According to GGA-PBEsol, LiAgNaSb in P63mc (biaxially strained by -1% in the (0001) plane) (remark: without LO-TO splitting) has a highest zone-center phonon frequency of 349 cm-1.
At the GGA-PBEsol level, Nb4NaCs3O12 in Im-3m (remark: without LO-TO splitting) shows a highest zone-center phonon frequency of 754 cm-1.
According to r²SCAN, Ba2CaF8 in Cm (remark: without LO-TO splitting) has a highest zone-center phonon frequency of 361 cm-1.
According to GGA-PBEsol, V2B3 in Cmcm (biaxially strained by +2% in the (001) plane) (remark: without LO-TO splitting) has a highest zone-center phonon frequency of 932 cm-1.
According to PET-OMat-S (machine-learned potential), Mo4NiNb3 in P4/mmm (remark: without LO-TO splitting) has a highest zone-center phonon frequency of 243 cm-1.
At the MACE-MPA-0 (machine-learned potential) level, ZrWMo in I4mm (remark: without LO-TO splitting) shows a highest zone-center phonon frequency of 212 cm-1.
At the GGA-PBEsol level, Bi2Ca3 in P-3m1 (remark: without LO-TO splitting) shows a highest zone-center phonon frequency of 173 cm-1.
At the r²SCAN level, CdHgMg2S4 in I-42m (remark: without LO-TO splitting) shows a highest zone-center phonon frequency of 343 cm-1.
According to r²SCAN+rVV10, ZrNI in R-3m (remark: without LO-TO splitting) has a highest zone-center phonon frequency of 621 cm-1.
At the PET-OMAD-S (machine-learned potential) level, CuIrMg4 in I422 (remark: without LO-TO splitting) shows a highest zone-center phonon frequency of 294 cm-1.
According to PET-OMat-S+D3(BJ) (machine-learned potential), C13H10N4S5 in C2 (under 0.5 GPa pressure) (remark: without LO-TO splitting) has a highest zone-center phonon frequency of 3192 cm-1.
At the GGA-PBEsol level, Tl3Na2Br5 in C2/m (remark: without LO-TO splitting) shows a highest zone-center phonon frequency of 150 cm-1.
At the r²SCAN+rVV10 level, In2TeSe2 in I41md (remark: without LO-TO splitting) shows a highest zone-center phonon frequency of 232 cm-1.
At the r²SCAN level, sphene (TiCaSiO5) in C2/c (remark: without LO-TO splitting) shows a highest zone-center phonon frequency of 990 cm-1.
At the vdW-DF3-opt1 level, XeF2 in I4/mmm (under 6 GPa pressure) (remark: without LO-TO splitting) shows a highest zone-center phonon frequency of 491 cm-1.
According to r²SCAN, GaBe2CuSe4 in I-42m (remark: without LO-TO splitting) has a highest zone-center phonon frequency of 508 cm-1.
At the GGA-PBEsol level, PdCo5 in P-3m1 (under 10 GPa pressure) (remark: without LO-TO splitting) shows a highest zone-center phonon frequency of 307 cm-1.
At the r²SCAN level, chalcopyrite ZnSiP2 in I-42d (remark: without LO-TO splitting) shows a highest zone-center phonon frequency of 487 cm-1. When it is measured, the highest zone-centre phonon is 494 cm⁻¹ (optical phonon spectroscopy).
According to r²SCAN, Cd3Pd2 in P-3m1 (remark: without LO-TO splitting) has a highest zone-center phonon frequency of 178 cm-1.
According to r²SCAN+D3(BJ), Sr4Ti3O10 in I4/mmm (+0.5% biaxial strain in the (001) plane) (remark: without LO-TO splitting) has a highest zone-center phonon frequency of 754 cm-1.
According to r²SCAN+rVV10, SnZnMgSe4 in I-4 (remark: without LO-TO splitting) has a highest zone-center phonon frequency of 300 cm-1.
At the GFN1-xTB (tight binding) level, Ga2InP3 in I-4m2 (under 2 GPa pressure) (remark: without LO-TO splitting) shows a highest zone-center phonon frequency of 362 cm-1.
At the r²SCAN level, HfSrSiO5 in C2/c (remark: without LO-TO splitting) shows a highest zone-center phonon frequency of 965 cm-1.
At the r²SCAN+rVV10 level, PrOBr in P4/nmm (remark: without LO-TO splitting) shows a highest zone-center phonon frequency of 468 cm-1.
At the GGA-PBEsol level, PbNi5 in R32 (with the lattice vectors of Pd5Pb) (remark: without LO-TO splitting) shows a highest zone-center phonon frequency of 150 cm-1.
According to r²SCAN+rVV10, AlAgSe2 in P42/m (remark: without LO-TO splitting) has a highest zone-center phonon frequency of 438 cm-1.
According to r²SCAN+U, GaMnO3 in Cmcm (remark: without LO-TO splitting) has a highest zone-center phonon frequency of 674 cm-1.
At the PET-OMAD-S (machine-learned potential) level, VZr3C4 in Cmmm (remark: without LO-TO splitting) shows a highest zone-center phonon frequency of 737 cm-1.
According to r²SCAN, MnRh2Sb in I4/mmm (remark: has imaginary modes; without LO-TO splitting) has a highest zone-center phonon frequency of 213 cm-1.
At the r²SCAN level, InAl3P3As in Pmm2 (remark: without LO-TO splitting) shows a highest zone-center phonon frequency of 449 cm-1.
At the GGA-PBEsol level, AgNaK2F6 in Fm-3m (remark: doubtful: the cells may be in different spin or electronic states, so their differences needn't come from the stated change; without LO-TO splitting) shows a highest zone-center phonon frequency of 479 cm-1.
At the rVV10 level, MoP in P-6m2 (+2.4% uniaxial strain along [1-100], other dimensions held) (remark: without LO-TO splitting) shows a highest zone-center phonon frequency of 378 cm-1. When unstrained MoP (P-6m2) is measured, the highest zone-centre phonon is 409 cm⁻¹ (single crystal, Raman at room temperature).